Calculated properties

With r2SCAN, we obtain for Ti5Si2Sb (I4/mcm) a density of states at the Fermi level with spin-orbit coupling of 0.84 per eV per atom.
With r2SCAN, we obtain for MoRu₃ (P6₃/mmc) a reflectivity at 450 nm of 67 %, a reflectivity at 550 nm of 63 %, a reflectivity at 633 nm of 63 % and a reflectivity at 650 nm of 63 %.
With r2SCAN, we obtain for BaLa2CrN4 (Cmcm) (remark: has imaginary modes; without LO-TO splitting) an ω_max(Γ) of 684 1/cm.
With LDA, we obtain for InAlTe3 (Cc) a direction-averaged hole mass m_h (harmonic mean) of 0.281 m_0.
With r2SCAN, we obtain for brannerite-type magnesium metavanadate a calculated band gap E_g of 2.90 eV.
Calculations on Sc₄Cu₂AuZn (R3̄m) with r2SCAN yield a ħω_p of 4.52 eV, a root-mean-square Fermi velocity of 4.62 ×10⁵ m/s, an interconnect figure of merit ρλ of 11.5 ×10⁻¹⁶ Ω m², a lowest plasma frequency ω_p of 4.33 eV, a maximum plasma energy ħω_p of 4.62 eV and a best-axis ρλ of 11.2 ×10⁻¹⁶ Ω m².
With r2SCAN, we obtain for Y₄Ir₂InGe₄ (C2/m) a 4d-projected electron count per Y site in the occupied bands of 2.1, an occupied Y 4d band center relative to the Fermi level of -2.59 eV, a 5d-projected electron count per Ir site in the occupied bands of 8.1, an occupied Ir 5d band center relative to the Fermi level of -3.13 eV, a 5s-projected electron count per In site in the occupied bands of 1.1 and an occupied In 5s band center relative to the Fermi level of -6.09 eV.
With r2SCAN, we obtain for a (101̄0) slab of Nb₃VSe₆ (P6₃22) (top layer a half layer of Nb₂Se₄, then Nb₂VSe₄) a WF of 4.70 eV.
Calculations on BaGeRuO₅ (C2/c) with r2SCAN yield a convex hull distance ΔE_hull of 56 meV/atom, a cohesion energy of 5.26 eV per atom and a crystal density of 5.93 g/cm^3.
With BLYP, we obtain for ZrSn3S6Se2 (R-3m) a calculated minimum direct energy gap of 0.542 eV.
Calculations on Ba₂P (I4/mmm) with LDA yield a calculated band gap E_g of 0.00 eV.
With r2SCAN, we obtain for Zn₂MoO₄(SeO₃) (P2₁) a vibrational frequency with the highest IR intensity of 696 1/cm, an integrated intensity of the strongest infrared absorption band of 1174 km/mol, a summed IR intensity ΣI_IR of 6908 km/mol and an ω_LO,max of 962 1/cm.
With LDA, we obtain for LaAlSn (P6̄m2) (remark: doubtful) an average Fermi velocity of 3.555 10⁵ m/s.
With r2SCAN+U, we obtain for MgFeRhO₄ (P4₁22) a ratio of bulk to shear moduli (K/G) of 3.14, a speed of longitudinal sound waves of 6.94 km s⁻¹, a transverse sound velocity of 3.28 km s⁻¹, an average acoustic velocity of 3.69 km s⁻¹, a θ_Debye of 495 K and a lower limit of lattice thermal conductivity of 1.5 W/m·K.
In experiments on C10H8I2N2Zn (C2/c), the volume is 13.98 Å³/atom (100 K, diffraction). Calculations on C10H8I2N2Zn (C2/c) with r2SCAN+rVV10 yield an atomic volume of 13.8 Å³/atom.
Calculations on Fe₃Cu₃Sb₂As (P6̄) with HSE06 (remark: not the ground state) yield a density of states N(E) averaged over approximately E_F ± 0.2 eV of 0.252 states/eV per atom, a spin polarization around the Fermi energy of 27.64 % and a highest spin moment of any atom of 3.266 μB.